Simulation summary

Compound  Space group  measured  Functional  Remark  Result
orthorhombic AgCd₂GaS₄  Pmn2₁  band gap 2.28 eV (single crystal, 297 K, optical absorption edge), density 4.7557 g/cm³ (orthorhombic, X-ray density)  HSEsol  -  calculated least direct gap 2.16 eV; density 4.83 g/cm³; energy above competing phases -1 meV/atom
tetragonal caesium aluminium hydride  I4₁/amd  -  DFT-HSE06  -  calculated least direct gap 5.49 eV
trigonal caesium hexafluorohafnate  P3̄m1  -  DFT-r2SCAN  -  calculated least direct gap 8.27 eV
tetragonal magnesium dihydride  -  -  DFT-HSE06  -  calculated least direct gap 5.80 eV
orthorhombic SnBrF  Pnma  -  DFT-HSE06  -  calculated least direct gap 3.75 eV
ScAlBr6  R3  -  DFT-HSE06  -  calculated least direct gap 4.27 eV
trigonal SrIr₂As₂  P3₂21  -  DFT-r2SCAN  -  calculated least direct gap 0.29 eV
triclinic LiHf₂AsS₃  P1̄  -  DFT-HSE06  -  calculated least direct gap 1.19 eV
CaCO3  P3221  -  DFT-HSE06  -  calculated least direct gap 7.41 eV
rhombohedral LiCd(OH)₃  R3c  -  DFT-HSE06  -  calculated least direct gap 4.09 eV
rhombohedral KYS₂  R3̄m  -  DFT-PBE  -  calculated least direct gap 3.04 eV
tetragonal Na₂B₃O  I4/mmm  -  DFT-HSE06  -  calculated least direct gap 2.41 eV
orthorhombic Ca₃Ti₂ON₄  Immm  -  DFT-HSE06  -  calculated least direct gap 1.95 eV
triclinic Hg₂MoTe₂O₈  P1̄  -  DFT-r2SCAN  -  calculated least direct gap 2.62 eV; calculated band gap with spin-orbit coupling 2.62 eV
rhombohedral LiSc₂NbO₆  R3  -  r2SCANh  -  calculated least direct gap 5.46 eV; density 4.20 g/cm³
chalcopyrite zinc germanium dinitride  -  ZnGeN2 (Pna21): band gap 3.4 eV (vapor-liquid-solid grown, photoluminescence)  DFT-HSE06  -  calculated least direct gap 3.00 eV
cubic Cs₂LiFe(CN)₆  Fm3̄m  -  DFT-HSE06  -  calculated least direct gap 2.64 eV
Mn2SiO4  I-42d  -  r2SCAN+U  -  calculated least direct gap 3.23 eV
hexagonal Na₆BeO₄  P6₃mc  -  DFT-HSE06  -  calculated least direct gap 3.65 eV
Na3LaH2O2  R-3m  -  DFT-HSE06  -  calculated least direct gap 5.12 eV
Na2CuN  C2/c  -  DFT-HSE06  -  calculated least direct gap 1.36 eV; density 3.37 g/cm³
BiScTe3  C2/m  -  DFT-HSE06  -  calculated least direct gap 1.36 eV
triclinic LiOH·2H₂O  P1  -  r2SCAN+rVV10  -  calculated least direct gap 5.67 eV
rhombohedral NaNbMoO₆  R3  -  DFT-r2SCAN  -  calculated least direct gap 2.71 eV
Pa2O5  R-3m  -  DFT-r2SCAN  -  calculated least direct gap 3.36 eV
trigonal Sm₂O₂(CN₂)  P3̄m1  -  DFT-HSE06  4f levels left out  calculated least direct gap 5.11 eV
monoclinic Mg₃ZnS₄  P2/m  -  r2SCANh  -  calculated least direct gap 3.71 eV; density 3.05 g/cm³; energy above competing phases 70 meV/atom
Fe2OCl4  Cmc21  -  PBE+U  -  calculated least direct gap 1.87 eV
triclinic Sr₄ZnTiOs₂O₁₂  P1̄  -  DFT-r2SCAN  -  calculated least direct gap 0.89 eV
rhombohedral AgIn₂S₃Cl  R3̄m  -  r2SCAN+rVV10  -  calculated least direct gap 1.43 eV
NaBe4P3  Cmcm  -  r2SCAN+rVV10  -  calculated least direct gap 1.63 eV
tetragonal Zn₂SnSe₄  I4̄  -  DFT-HSE06  -  calculated least direct gap 1.79 eV; density 5.16 g/cm³; energy above competing phases 18 meV/atom